DFT results

Cs2NaVO4 in P21/m, (010) surface, 15.3 Å film by HSE06 → theoretical smallest direct gap 4.903 eV
Li2NiP2S6 in #149 by HSE06 → theoretical band gap 2.81 eV
Sr4Bi3 intermetallic in #220 by r2SCAN+rVV10 → unscreened plasma energy of free electrons 1.69 eV, lowest plasmon 11.74 eV, sunlight absorbed by an opaque piece 68 %, daylight through a 10 nm film 51 %, mean interband ε2 from 800 to 2500 nm 8.5
NpSe2Br2 in #12 by r2SCAN+rVV10 → volume 30.7 Å³/atom
FrBCl4 in Pmn21 by r2SCAN+rVV10 → field gradient Vzz (Fr) -11.5 ×10²¹ V/m², field gradient's asymmetry (Fr) 0.00, field gradient Vzz (B) 0.045 ×10²¹ V/m², field gradient's asymmetry (B) 0.99, quadrupole coupling size (B) 0.044 MHz, highest NQR line (B) 0.025 MHz
Hf2TiNi2Pd2As4 in #6 by r2SCAN+SOC (remark: The undoped crystal's own electrons and holes change the coefficient by 10 μV/K or more up to 10²⁰ per cm³ at 300 K, up to 10²¹ at 600 K and up to 10²¹ at 900 K, and the second set's often at heavier doping and lower temperature too. Those values, of which some even have their sign reversed, hang on the overlap, and on giving electrons and holes the same relaxation time. r2SCAN can close a real gap. HSE06 gives these bands no gap) → undoped conductivity over relaxation time (300 K) 12 ×10¹⁸ per Ω m s, undoped conductivity over relaxation time (600 K) 16 ×10¹⁸ per Ω m s, undoped conductivity over relaxation time (900 K) 20 ×10¹⁸ per Ω m s
NpAsSe in #11 by r2SCAN → plasma frequency 0.73 eV, rms Fermi velocity 2.78 ×10⁵ m/s, resistivity times mean free path 292 ×10⁻¹⁶ Ω m², lowest plasma frequency 0.35 eV, highest plasma frequency 1.13 eV, resistivity times mean free path along best axis 131 ×10⁻¹⁶ Ω m²
cuspidine-type Gd4Ga2O9 by r2SCAN → formation energy -3.19 eV/atom
Sr3CdPdO6 (strontium cadmium palladium oxide) in #167 by r2SCAN shifted to the HSE06 gap → refractive index at 589 nm (across c) 2.18, refractive index at 589 nm (along c) 2.28
CdIn4As4Te in I-4 by r2SCAN+rVV10 → shear modulus 24 GPa, Young's modulus 62 GPa
zinc-blende beryllia, +2% biaxial (110) strain at constant perpendicular cell length by AM05 → theoretical smallest direct gap 7.071 eV; vs experimental value: unstrained BeO (wurtzite, P63mc): band gap = 10.6 eV
ZrCuSn intermetallic in #62 by PET-OMAD-S (machine-learned potential) → formation energy -0.46 eV/atom